When Bi1 Sb1 Te3 (space group P21/m) is calculated with r²SCAN + SOC (remark: The undoped crystal's own electrons and holes change the coefficient by 10 μV/K or more up to 10¹⁸ per cm³ at 300 K, up to 10²⁰ at 600 K and up to 10²⁰ at 900 K, and the second set's often at heavier doping and lower temperature too. Those values, of which some even have their sign reversed, hang on the gap, and on giving electrons and holes the same relaxation time. r2SCAN usually makes a gap too narrow. HSE06 gives these bands a gap of 0.33 eV), the undoped conductivity over relaxation time (300 K) is 0.048 ×10¹⁸ per Ω m s, the undoped conductivity over relaxation time (600 K) is 1.2 ×10¹⁸ per Ω m s and the undoped conductivity over relaxation time (900 K) is 4.0 ×10¹⁸ per Ω m s.
We ran r2SCAN on Ag4 Ca2 In1 Sn3 (space group P-4m2) and found that its width of hyperbolic range is 0.00 eV and its mean interband ε2 from 800 to 2500 nm is 29.
We ran r²SCAN+D3(BJ) on S4 Se2 Sn2 V1 (space group C2/m) and found that its mean spacing of the layers is 5.952 Å.
When C1 F1 La2 (space group R-3m) is calculated with r2SCAN, the electrons per atom (filled shells, La 5d) is 1.9, the band centre from the Fermi level (filled shells, La 5d) is -2.35 eV, the electrons per atom (filled shells, La 4f) is 0.2, the band centre from the Fermi level (filled shells, La 4f) is -2.26 eV, the electrons per atom (filled shells, C 2p) is 3.1 and the band centre from the Fermi level (filled shells, C 2p) is -1.70 eV.
When As-site C in As14 Ba3 (space group P21/c) (crystallographic site 4e, x/a = 0.29, y/b = 0.5, z/c = 0.19) is calculated with r²SCAN+rVV10 with HSE06 band edges (remark: further charges may be stable), the transition level above valence band (+3/+1) is 0.10 eV, the transition level below conduction band (+3/+1) is 1.66 eV, the transition level above valence band (+1/-1) is 0.60 eV and the transition level below conduction band (+1/-1) is 1.16 eV.
As measured, CaP2O6 (phase not stated) has a refractive index of 1.595 (at 589 nm, in the basal plane, uniaxial form). We ran r2SCAN on γ-CaP2O6 (space group Cc) and found that its refractive indices for light polarised (at θ = 5° from z and φ = 180° from x) is 1.577, its refractive indices for light polarised (at θ = 85° from z and φ = 0° from x) is 1.581 and its refractive indices for light polarised (along b) is 1.589.
We ran r2SCAN on Ca1 N5 O1 Ta3 (space group P1) and found that its density is 9.12 g/cm³, its energy above competing phases is 59 meV/atom and its cohesive energy is 6.88 eV/atom.
When mobile holes (h⁺) in Al1 Ca2 O6 Sb1 (space group P21/c) is calculated with r²SCAN + SOC, the Seebeck coefficient at 300 K (doping 1e+18 per cm³) is 685 μV/K, the Seebeck coefficient at 300 K (doping 1e+19 per cm³) is 487 μV/K, the Seebeck coefficient at 300 K (doping 1e+20 per cm³) is 292 μV/K and the Seebeck coefficient at 300 K (doping 1e+21 per cm³) is 129 μV/K.
We ran r²SCAN+U+rVV10 on Br4 Cr1 Na2 (space group C2/m) and found that its electrons per atom (filled shells, Cr 3d) is 4.6, its band centre from the valence band top (filled shells, Cr 3d) is -1.73 eV, its electrons per atom (filled shells, Br 4p) is 5.6 and its band centre from the valence band top (filled shells, Br 4p) is -2.95 eV.
When Cr3Si on Si(111) is calculated with r2SCAN, the interface energy is 1.51 J/m².
We ran r²SCAN+rVV10 on C15H14O2S (space group P-1) and found that its mean electron effective mass is 6.60 electron masses.
When beta-Ge3N4 (space group P63/m) is calculated with r²SCAN with HSE06 band edges, the p type limit above valence band is 0.36 eV and the n type limit below conduction band is -0.46 eV.
We ran r²SCAN+rVV10 on Cs5 F1 S2 (space group C2/c) and found that its hole mass (at 10° from the normal to the ab plane) is 3.7 m_e, its hole mass (along b) is 12 m_e and its hole mass (at 10° from a) is 12 m_e.
When an In1 Pt2 Sr2(110) slab (space group C2/c) (terminated by Pt over Sr) is calculated with r2SCAN, the work function is 3.1 eV.
When Rb2C3O3N3H (space group Cmcm) is calculated with r2SCAN, the energy above hull is 0.0 meV/atom, the cohesive energy is 5.15 eV/atom and the density is 3.01 g/cm³.
When Ru2 Sn1 U2 (space group P4/mbm) is calculated with r2SCAN, the density is 13.1 g/cm³.
When mobile holes (h⁺) in O6 Se2 Sn1 (space group P21/c) is calculated with r²SCAN + SOC, the Seebeck coefficient at 600 K (doping 1e+18 per cm³) is 739 μV/K, the Seebeck coefficient at 600 K (doping 1e+19 per cm³) is 541 μV/K, the Seebeck coefficient at 600 K (doping 1e+20 per cm³) is 344 μV/K and the Seebeck coefficient at 600 K (doping 1e+21 per cm³) is 156 μV/K.
When Ag6 In1 Mg1 (space group P4/mmm) is calculated with r2SCAN, the formation energy is -0.1 eV per atom.
When Hf-site Al in orthorhombic-I HfO2 is calculated with DD-RSH-CAM, the transition level above valence band (+3/+1) is 1.32 eV, the transition level below conduction band (+3/+1) is 5.67 eV, the transition level above valence band (+1/-1) is 2.27 eV and the transition level below conduction band (+1/-1) is 4.72 eV.
We ran r²SCAN+rVV10 on m-GaTe and found that its lattice thermal conductivity in its best direction at 300 K by the Boltzmann equation in r2SCAN is 10.20 W/(m K).
Experimentally, NbCr2 (Fd-3m) has a bulk modulus of 229.4 GPa (experiment quoted from Chu et al. 1995). When C15 NbCr2 is calculated with PBE, the bulk modulus is 229 GPa.
When Ag2 Au3 Ba1 (space group Cmcm) is calculated with r2SCAN, the field gradient Vzz (Ba) is 5.74 ×10²¹ V/m², the field gradient's asymmetry (Ba) is 0.66, the quadrupole coupling size (Ba) is 32.7 MHz, the highest NQR line (Ba) is 17.5 MHz, the field gradient Vzz (Ag) is -4.41 ×10²¹ V/m² and the field gradient's asymmetry (Ag) is 0.85.
When BaPt(CN)4·4H2O (space group C2/c) is calculated with r²SCAN+rVV10, the formation energy is -0.7 eV per atom.
When Zr-site Ta complexed with an O monovacancy in monoclinic ZrO2 (space group P21/c) is calculated with HSE06, the net spin moment (charge +3) is 0 μB, the net spin moment (charge +2) is 1 μB, the net spin moment (charge +1) is 0 μB, the net spin moment (charge 0) is 1 μB, the net spin moment (charge -1) is 0 μB and the net spin moment (charge -3) is 0 μB.
We ran HSE06+BSE on B1 Be2 H1 O3 (space group R-3c) (-1.5% (0001) biaxial strain) and found that its binding energy of the lowest direct exciton is 1.421 eV, its energy of the lowest bright exciton is 6.417 eV and its refractive index at 589 nm with excitons is 1.667.
We ran r2SCAN on Hf4NbPd3 (space group P4/mmm) and found that its mean Bader basin volume (Hf) is 15.2 Å³, its mean Bader basin volume (Nb) is 21.0 Å³ and its mean Bader basin volume (Pd) is 22.1 Å³.
We ran r2SCAN on Mg2 Sc1 Zn1 (space group Cmcm) and found that its field gradient Vzz (Sc) is -1.21 ×10²¹ V/m², its field gradient's asymmetry (Sc) is 0.51, its quadrupole coupling size (Sc) is 6.46 MHz, its highest NQR line (Sc) is 1.35 MHz, its field gradient Vzz (Mg) is 0.80 ×10²¹ V/m² and its field gradient's asymmetry (Mg) is 0.74.
We ran r²SCAN+rVV10 on the (01-14) surface of Ca3Y3Bi2Te4 (space group P-3m1) and found that its work function is 3.1 eV.
We ran LDA on Cs2KRbAg2Sb2 (space group Pm) (remark: doubtful: it includes the strain energy of another functional's geometry) and found that its formation energy is -0.4 eV per atom.
When a random substitutional alloy of B0.927Ga0.073As (space group F-43m) is calculated with r2SCAN, the mean nearest neighbour distances (B–As) is 2.09 Å and the mean nearest neighbour distances (Ga–As) is 2.31 Å.
When C2/m TaAs2 (100) with a P63/mcm Sc5Si3 (0001) overlayer is calculated with r²SCAN+rVV10, the work of separation is 2.93 J/m², the shortest distance across is 2.48 Å and the contact potential is -2.49 eV.
We ran HSE06 on W2Mo2SiGe7 (space group I4mm) and found that its calculated band gap is 0.0 eV.